With r2SCAN, we obtain for Zr2TaHfGe2 (P4mm) an energy of formation of -0.4 eV/atom. With r2SCAN+rVV10, we obtain for L12 trinickel aluminide an energy of formation of -0.4 eV/atom. In the lab, it shows a formation enthalpy of -150.8 kJ/mol (α'). With r2SCAN+D3(BJ), we obtain for TeSe2 (R-3m) an energy of formation of 0.0 eV/atom. Calculations on Ga3Ag2La3 (Cmcm) with r2SCAN yield an energy of formation of -0.6 eV/atom. With r2SCAN, we obtain for Bh PtCo an energy of formation of 0.0 eV/atom. As measured, PtCo (P4/mmm) has a formation enthalpy of -25 kJ/mol (thermochemical compilation). With r2SCAN, we obtain for Li2CaMgBr4Cl2 (P1) an energy of formation of -2.1 eV/atom. Calculations on GeSiTe3 (R3m) with r2SCAN+D4 yield an energy of formation of 0.0 eV/atom. Calculations on Fe16MgSr16Ba7N32 (Pm) with r2SCAN yield an energy of formation of -0.7 eV/atom. Calculations on RhLaCd2 (Cmcm) with PET-MAD-S 1.6 (machine-learned potential) yield an energy of formation of -0.6 eV/atom. With r2SCAN+rVV10, we obtain for Rb2AgBiCl6 (I4/m) an energy of formation of -1.6 eV/atom. Calculations on In2Sb4S9 (P-3c1) with HSE06+D3 yield an energy of formation of -0.3 eV/atom. With r2SCAN+rVV10, we obtain for KSb2Se4 (P-1) an energy of formation of -0.6 eV/atom. Calculations on HfTb7S12 (Pnnm) with r2SCAN+rVV10 yield an energy of formation of -2.4 eV/atom. Calculations on KNaPu2Br8 (P2/m) with r2SCAN+rVV10 yield an energy of formation of -1.9 eV/atom. With MACE-MPA-0 (machine-learned potential), we obtain for RuPtTi2Si2 (Pmn2_1) an energy of formation of -0.9 eV/atom. With r2SCAN, we obtain for Pd15Fe4Mn (P4/mmm) an energy of formation of -0.2 eV/atom. Calculations on NpZnCsSe3 (Cmcm) with r2SCAN+rVV10 yield an energy of formation of -1.5 eV/atom. With r2SCAN+rVV10, we obtain for CuSeS (Pmn21) an energy of formation of -0.2 eV/atom. With r2SCAN, we obtain for zinc pyroarsenate (Zn2As2O7) (C2/m) an energy of formation of -1.5 eV/atom. Calculations on Ni5Nb (F-43m) with r2SCAN yield an energy of formation of -0.2 eV/atom. Calculations on BiCsFr2H2F4 (I4/mmm) with r2SCAN yield an energy of formation of -1.8 eV/atom. With r2SCAN, we obtain for Bi2SrBa2 (P-3m1) an energy of formation of -1.1 eV/atom. With vdW-DF-C09, we obtain for C6H9AlF3NO (P2_1/c) an energy of formation of -0.8 eV/atom. With RPA@r2SCAN, we obtain for Cs2Ba2PAs (P4mm) an energy of formation of -0.9 eV/atom.